1. WNiP2 in P63/mmc, hexagonal: r2SCAN meta-GGA ħω_p (r²SCAN) 3.49 eV, r2SCAN resistivity of a square wire of width 8 nm at 300 K 40.5 μΩ-cm, phonon-limited resistivity at 77 K from the Ziman formula (r2SCAN) 3.27 μΩ-cm, r2SCAN phonon-limited TCR at 300 K 0.38 % per K, Drude scattering time τ at 300 K 17.8 fs, maximum-to-minimum directional resistivity ratio from the r²SCAN functional 1.08
2. Ti2SiH in I4/mcm: r2SCAN meta-GGA ħω_p (r²SCAN) 3.18 eV, r2SCAN resistivity of a square wire of width 8 nm at 300 K 19.2 μΩ-cm, resistivity due to phonon scattering at 77 K, calculated with Ziman's formula 2.95 μΩ-cm, r2SCAN phonon-limited TCR at 300 K 0.40 % per K, r2SCAN Drude scattering time τ at 300 K 14.5 fs, maximum-to-minimum directional resistivity ratio from the r²SCAN functional 5.77
3. NbPS in Immm, orthorhombic: r2SCAN meta-GGA ħω_p (r²SCAN) 2.75 eV, r2SCAN resistivity of a square wire of width 8 nm at 300 K 93.6 μΩ-cm, phonon-limited resistivity at 77 K from the Ziman formula (r2SCAN) 13.43 μΩ-cm, phonon-limited TCR at 300 K 0.38 % per K, r2SCAN Drude scattering time τ at 300 K 6.6 fs, maximum-to-minimum directional resistivity ratio from the r²SCAN functional 2.14
4. Heusler ScPd2Al in Fm-3m, cubic: r2SCAN meta-GGA ħω_p (r²SCAN) 5.95 eV, r2SCAN resistivity of a square wire of width 8 nm at 300 K 26.4 μΩ-cm, phonon-limited resistivity at 77 K from the Ziman formula (r2SCAN) 4.18 μΩ-cm, phonon-limited TCR at 300 K 0.35 % per K, r2SCAN Drude scattering time τ at 300 K 7.0 fs, maximum-to-minimum directional resistivity ratio from the r²SCAN functional 1
5. ReO3 in P6322: r2SCAN meta-GGA ħω_p (r²SCAN) 3.36 eV, r2SCAN resistivity of a square wire of width 8 nm at 300 K 41.0 μΩ-cm, phonon-limited resistivity at 77 K from the Ziman formula (r2SCAN) 1.34 μΩ-cm, r2SCAN phonon-limited TCR at 300 K 0.51 % per K, Drude scattering time τ at 300 K 24.6 fs, maximum-to-minimum directional resistivity ratio from the r²SCAN functional 1.27 [experimental value: ReO3 (Pm-3m): plasma energy = 5.5 eV (by Drude analysis of optical data, on a bulk sample)]
6. Rb2Zn3GaP4 in C222, orthorhombic: r2SCAN meta-GGA ħω_p (r²SCAN) 2.72 eV, r2SCAN resistivity of a square wire of width 8 nm at 300 K 58.7 μΩ-cm, resistivity due to phonon scattering at 77 K, calculated with Ziman's formula 8.89 μΩ-cm, r2SCAN phonon-limited TCR at 300 K 0.359 % per K, r2SCAN Drude scattering time τ at 300 K 12.9 fs, maximum-to-minimum directional resistivity ratio from the r²SCAN functional 72.91
7. ThAsS in P4/nmm, tetragonal: r2SCAN meta-GGA ħω_p (r²SCAN) 5.30 eV, r2SCAN resistivity of a square wire of width 8 nm at 300 K 40.5 μΩ-cm, phonon-limited resistivity at 77 K from the Ziman formula (r2SCAN) 7.57 μΩ-cm, r2SCAN phonon-limited TCR at 300 K 0.34 % per K, r2SCAN Drude scattering time τ at 300 K 4.9 fs, resistivity anisotropy ρ_max/ρ_min 6.67
8. Cu in Fm-3m: r2SCAN meta-GGA ħω_p (r²SCAN) 9.26 eV, r2SCAN resistivity of a square wire of width 8 nm at 300 K 10.7 μΩ-cm, phonon-limited resistivity at 77 K from the Ziman formula (r2SCAN) 0.24 μΩ-cm, r2SCAN phonon-limited TCR at 300 K 0.366 % per K, r2SCAN Drude scattering time τ at 300 K 33.7 fs, maximum-to-minimum directional resistivity ratio from the r²SCAN functional 1 [experimental value: plasma energy = 9.3 eV (optical constants)]
9. BaAuPb3 in I4mm: r2SCAN meta-GGA ħω_p (r²SCAN) 4.75 eV, r2SCAN resistivity of a square wire of width 8 nm at 300 K 37.0 μΩ-cm, phonon-limited resistivity at 77 K from the Ziman formula (r2SCAN) 7.17 μΩ-cm, r2SCAN phonon-limited TCR at 300 K 0.34 % per K, r2SCAN Drude scattering time τ at 300 K 7.2 fs, resistivity anisotropy ρ_max/ρ_min 6.00